LaNiRhZn (R3m) / DFT-r2SCAN / optical absorption per unit volume of a small spherical particle in water between 400 and 700 nm 16 μm²/μm³ / optical absorption per unit volume of a small spherical particle in water between 700 and 1350 nm 5.5 μm²/μm³
BiCuS2 (R-3m) / r2SCAN+rVV10 shifted to the HSE06 gap / computed absorption onset relative to the band gap 0.84 eV / direct optical absorption onset E<sub>onset</sub> at 10 μm⁻¹ 3.00 eV / direct-transition absorption coefficient α(589 nm) 0.00 per μm / ideal solar conversion efficiency of a 0.5 micron thick PV cell without phonon-assisted absorption 7.7 %
Si<sub>0.53</sub>Ta<sub>0.41</sub>Ti<sub>0.06</sub>O<sub>1.92</sub>N<sub>0.19</sub> glass / DFT-HSE06 (remark: a learned potential made the glass) / computed energy gap including band tails 3.576 eV
Zr<sub>4</sub>NiGa<sub>3</sub> (Pmm2) / DFT-r2SCAN / mean Bader basin volume V<sub>Bader</sub> of Zr 16.1 Å^3 / mean Bader basin volume V<sub>Bader</sub> of Ni 20.4 Å^3 / mean Bader basin volume V<sub>Bader</sub> of Ga 21.5 Å^3
AgGaS<sub>2</sub>(101) [I-42d] with a Cs<sub>2</sub>S(001) [Pnma] overlayer, fit 2 / r2SCAN+rVV10 / interfacial work of separation 0.731 J/m² / shortest film–substrate distance 2.21 angstrom / interfacial dipole -2.56 eV
GeB<sub>2</sub>Se<sub>4</sub> (I422) / DFT-r2SCAN / CBM effective mass 0.24 m₀
Nb<sub>2</sub>NiSi<sub>2</sub> (C2/m) / DFT-r2SCAN / imaginary part of the dielectric constant due to interband transitions at 3 eV 16 / imaginary part of the dielectric constant due to interband transitions at 5 eV 11
C<sub>15</sub>H<sub>15</sub>N<sub>5</sub>O<sub>3</sub>Zn (P-1) / r2SCAN+rVV10 shifted to the HSE06 gap / direct optical absorption onset E<sub>onset</sub> at 1 μm⁻¹ 3.46 eV / computed absorption onset relative to the band gap 0.04 eV / direct optical absorption onset E<sub>onset</sub> at 10 μm⁻¹ 3.49 eV / direct-transition absorption coefficient α(589 nm) 0.00 per μm / ideal solar conversion efficiency of a 0.5 micron thick PV cell without phonon-assisted absorption 1.2 %
SrCa<sub>2</sub>O<sub>3</sub> (P-3m1) / DFT-r2SCAN / hull distance 25 meV atom⁻¹ / cohesive energy E<sub>c</sub> 5.53 eV per atom / ρ<sub>calc</sub> 4.02 g/cc
Cd5Hg3Se6Te2 (R3m), +1.5% uniaxial strain along [1-100], other dimensions held / DFT-r2SCAN / E<sub>strained</sub> − E<sub>unstrained</sub> 1.460 meV atom⁻¹ / uniaxial normal stress (compression negative) 1.030 GPa
ZnMnIn<sub>4</sub>S<sub>8</sub> (Cm), at 300 kelvin / r2SCAN+rVV10 / κ-weighted median phonon group velocity for transport along the most conductive direction 1.7 km/s / median τ of heat-carrying phonons along the κ<sub>max</sub> direction 16 ps
CdAl3(BO3)4 (R32) / DFT-r2SCAN / formation energy -2.7 eV per atom
Li<sub>4</sub>Ra<sub>3</sub>As<sub>4</sub> (Immm) / DFT-HSE06 / computed lowest direct bandgap 0.73 eV / computed E<sub>g</sub> (with SOC) 0.65 eV / computed E<sub>g</sub>^dir (with SOC) 0.67 eV
KCeS<sub>2</sub> (R-3m) / r2SCAN+rVV10 / shear modulus of elasticity 26.6 GPa / modulus of elasticity in tension 66.2 GPa / lateral contraction ratio ν 0.24 / ρ<sub>calc</sub> 3.62 g/cc / B 42.4 GPa / universal elastic anisotropy index 0.55
LaAu<sub>3</sub>Al<sub>4</sub> (P4/mmm) / DFT-r2SCAN / worst-axis ρ<sub>0λ</sub> 26.2 ×10⁻¹⁶ Ω m²
ordered Sr<sub>0.5</sub>Ca<sub>1.5</sub>CuO<sub>3</sub> (Cm) / DFT-r2SCAN / centroid of the Sr-projected phonon DOS 164 cm-1 / centroid of the Ca-projected phonon DOS 217 cm-1 / centroid of the Cu-projected phonon DOS 231 cm-1 / centroid of the O-projected phonon DOS 369 cm-1
K<sub>2</sub>TlSc<sub>3</sub>F<sub>12</sub> (R-3m) / r2SCAN+SOC / hole-band spin splitting 0.00 meV / valence-band spin-splitting coefficient α 0.00 eV Å / magnitude of the conduction-band spin splitting 0.00 meV / spin-splitting coefficient α for conduction electrons 0.00 eV Å
Ca<sub>2</sub>Ir<sub>2</sub>Sn<sub>3</sub> (C2/m), recoil-free γ-ray resonance absorption by iridium-193 / DFT-r2SCAN / iridium isomer shift referenced to metallic iridium -0.27 mm/s
NiHfTeO<sub>6</sub> (P-31c) / r2SCAN+U / mean atomic volume 12 Å3/atom
C<sub>8</sub>H<sub>7</sub>NO<sub>3</sub> (Pc) / r2SCAN+rVV10 / mean Bader charge on carbon atoms 0.43 e / mean Bader charge on hydrogen atoms 0.23 e / mean Bader charge on oxygen atoms -1.25 e / mean Bader charge on nitrogen atoms -1.36 e
Sc<sub>3</sub>NiGe<sub>3</sub> (C2/m) / DFT-r2SCAN / optical dielectric constant (real part, 633 nm) 5.7 / imaginary part of the dielectric function at 633 nm 15
simple cubic Bi (Pm-3m) / SevenNet-0 (machine-learned potential) / mean atomic volume 35 Å3/atom; vs expt.: Bi (R-3m): volume = 35.38 Å³/atom (diffraction)
BiGaO<sub>2</sub>(CO<sub>3</sub>) (P2<sub>1</sub>/c) / r2SCAN+rVV10 / ρ<sub>calc</sub> 6.75 g/cc / formation energy ΔE<sub>cp</sub> relative to the most competing phases -16 meV atom⁻¹ / cohesive energy E<sub>c</sub> 5.14 eV per atom
Ba<sub>4</sub>Mn<sub>2</sub>Hf<sub>2</sub>O<sub>11</sub> (P4<sub>2</sub>/mmc) / DFT-r2SCAN / maximum altermagnetic spin splitting 0.84 eV / mean altermagnetic band splitting 0.325 eV / altermagnetic (AM) stabilisation energy ΔE = min(E<sub>non</sub>-AM) − min(E<sub>AM</sub>) 7.9 meV per magnetic atom